| Compound | Symmetry | Case | Functional | Remark | Result | experiment |
|---|---|---|---|---|---|---|
| Au4Fe | I4/mmm, tetragonal | - | r²SCAN+SOC | - | anisotropy constant K 0.82 MJ/m³; magnetocrystalline anisotropy energy 0.42 meV per magnetic atom; magnetocrystalline anisotropy field μ₀H_A 4.6 T; hardness parameter κ 2.28; theoretical (BH)_max 40 kJ/m³; total spin magnetisation (μ₀M_spin) 0.45 T | Au4Fe (alloy, Fm-3m): saturation moment per atom 0.52 μB (saturation magnetisation at 5 K) |
| ScCl3 | Pmmn | on the lattice of YCl3 | optPBE-vdW | - | strong-absorption onset (α = 10 μm⁻¹) 3.487 eV; optical reflectivity at a wavelength of 589 nm 12.85 %; refractive index at 589 nm 2.117; k (589 nm) 0.000; refractive index at 193 nm 1.215; k (193 nm) 1.040 | - |
| ZnZrHf2N | Cmcm, orthorhombic | - | r²SCAN | - | formation energy from the elements -0.99 eV/atom | - |
| NbPt4Zn3 | P4/mmm | - | r²SCAN | - | V/N 14.7 Å3/atom | - |
| Ga2ZrGe | P4/mmm, tetragonal | - | HSE06 | - | bulk elastic modulus 104 GPa | - |
| AlFeLa | C2/m, monoclinic | - | r²SCAN | - | shear modulus G 31.0 GPa; tensile modulus 78.6 GPa; Poisson's ratio 0.27; mass density 5.62 g/cm³; bulk modulus (K) 53.9 GPa; universal anisotropy 2.0 | - |
| ZnPtIrMg | F-43m, cubic | - | r²SCAN | - | bulk elastic modulus 182 GPa | - |
| TaCuS2 | P63mc, hexagonal | - | HSE06 | - | theoretical bandgap 0.26 eV | - |
| wolframite-type magnesium wolframate | - | at 600 K | r²SCAN | - | lattice thermal conductivity κL in the a direction 3.6 W/m-K; LTC along the b-axis 2.7 W/m-K; phonon thermal conductivity parallel to c 5.0 W/m-K | - |
| film of tungsten disilicide (001) [I4/mmm] on hafnium disulfide (0001) [P-3m1] | - | - | r²SCAN+rVV10 | - | shortest distance across the interface 2.22 angstrom; dipole-induced potential shift at the interface -0.52 eV | - |
| CaCuAs | P63/mmc | - | r²SCAN+SOC | The undoped crystal's own electrons and holes change the coefficient by 10 μV/K or more up to 10¹⁹ per cm³ at 300 K, up to 10¹⁹ at 600 K and up to 10²⁰ at 900 K, and the second set's often at heavier doping and lower temperature too. Those values hang on the gap, and on giving electrons and holes the same relaxation time. r2SCAN usually makes a gap too narrow. HSE06 gives these bands a gap of 0.48 eV | intrinsic S at room temperature (DOS scattering model) 132 uV/K; intrinsic S at T = 600 K (DOS scattering model) 110 uV/K; intrinsic S at T = 900 K (DOS scattering model) 102 uV/K | - |
| AgBiP2S6 | P-1 | O on S's site, site 2i at 0.18 0.82 0.08, in the growth that favours it most | r²SCAN+rVV10 with HSE06 band edges | further charges may be stable | formation energy at the VBM for charge state 0 0.51 eV; formation energy at the VBM for charge state -1 3.13 eV; formation energy at the VBM for charge state -2 4.59 eV | - |
| Au2Y6Se | P21/c, monoclinic | - | r²SCAN | - | mean Bader basin volume V_Bader of Y 22.7 Å³; mean Bader basin volume V_Bader of Au 42.7 Å³; mean Bader basin volume V_Bader of Se 30.3 Å³ | - |
| Cd3(BO3)2 | Pnnm | (010) surface, ending in O over B, 2 O and 3 Cd | r²SCAN | - | position of filled surface states above the valence band edge 1.55 eV; E_CBM − ESS (lowest unoccupied surface state) 0.16 eV; mean in-plane tensile surface stress -0.3 N/m | - |
| La2Sc2Ge2H | I4/mmm | - | r²SCAN | - | density of states at the Fermi energy 0.48 per eV per atom | - |
| CoYF5 | C2/c, monoclinic | - | r²SCAN+U | - | specific isochoric heat capacity cv at T = 298 K 0.620 J/g·K | - |
| K2TlInBr4 | P2/m | - | r²SCAN+rVV10 | - | energy above the convex hull 33 meV per atom; cohesion energy 2.98 eV/atom; mass density 4.20 g/cm³; E_form (SOC) -1.355 eV/atom | - |
| PtMoVTi | F-43m, cubic | - | r²SCAN | - | reflectance (λ = 450 nm) 64 %; reflectance (λ = 550 nm) 65 %; reflectance (λ = 633 nm) 62 %; reflectance (λ = 650 nm) 62 % | - |
| In2Tl2SeS3 | C2/c, monoclinic | - | r²SCAN+rVV10 | - | formation energy from the elements -0.67 eV/atom | - |
| AlHfNi6 | P-6m2, hexagonal | - | MACE-MPA-0 (machine-learned potential) | - | lowest optical phonon frequency at Γ (imaginary shown as negative) 94.42 cm⁻¹ | - |
| Sc6SiS5 | C2/m | - | r²SCAN | - | average Bader charge of Sc 1.63 e; average Bader charge of Si -2.00 e; average Bader charge of S -1.56 e | - |
| YAuSn | P63mc | - | r²SCAN | - | λ 0.11; percentage of the electron-phonon coupling constant λ from the three lowest branches 28 %; SC transition temperature (Tc) 0.00 K; Tc (anisotropic) 0.00 K; Sommerfeld constant γ including the electron-phonon factor (1 + λ) 1.0 mJ/(K² mol of formula units); spin-summed density of states at the Fermi energy 0.13 per eV per atom | - |
| beryllium sulfide (110) [F-43m]/LiAlSi(110) [F-43m] | - | - | r²SCAN+rVV10 with HSE06 band edges | - | VBO (BeS − LiAlSi) -2.36 eV; CBO (BeS − LiAlSi) 1.25 eV | - |
| C21H17NO | P21, monoclinic | - | r²SCAN+rVV10 | - | energy above the convex hull 156 meV per atom; cohesion energy 5.29 eV/atom; mass density 1.39 g/cm³ | - |
| Sn3Te | P4/mmm, tetragonal | - | HSE06 | - | theoretical bandgap 0.00 eV | - |
| La4YAu5 | P4/mmm | - | r²SCAN | - | CIE L* 83; redness (a*) -12; b* value 16; C*ab 20 | - |
| ditungsten trinitride | Cm, monoclinic | neutral tungsten self-interstitial, 30-atom cell | vdW-DF2 | doubtful: the average over energy may be far from the value at the Fermi level itself, and can even change the other way | density of states within about 0.4 eV of the Fermi energy 0.229 states/eV per atom | - |
| Zr4CN3 | I4/mmm, tetragonal | - | PBEsol | - | lowest optical phonon frequency at Γ (imaginary shown as negative) 158.7 cm⁻¹; phonon-limited basal-plane resistivity at room temperature 11.51 uOhm cm; phonon-limited resistivity along the c axis at room temperature 19.24 uOhm cm; electron-phonon coupling constant λ 0.532; mean free path of electrons at room temperature 7.516 nm | - |
| Na4CrO4 | P-1 | - | r²SCAN+U | - | opposite-spin valence band edge below the VBM 2.14 eV; absolute difference between majority- and minority-spin CBM energies 0.11 eV | - |
| AlGa2RuBa | P4/mmm, tetragonal | - | r²SCAN | - | average Bader charge of Ba 1.07 e; average Bader charge of Ru -2.17 e; average Bader charge of Ga -0.04 e; average Bader charge of Al 1.18 e | - |
| BiSrO2Cl | Cmcm, orthorhombic | p-type conduction | r²SCAN+SOC | - | 600 K Seebeck coefficient when doped to 1e+18 carriers per cubic centimeter 742 uV/K; 600 K Seebeck coefficient when doped to 1e+19 carriers per cubic centimeter 543 uV/K; 600 K Seebeck coefficient when doped to 1e+20 carriers per cubic centimeter 345 uV/K; 600 K Seebeck coefficient when doped to 1e+21 carriers per cubic centimeter 145 uV/K | - |
| 1T-TaS2 | P-3m1 | - | r²SCAN+D3(BJ) | - | V/N 19.3 Å3/atom | TaS2 (Fmm2): volume 35.06 Å³/atom (diffraction) |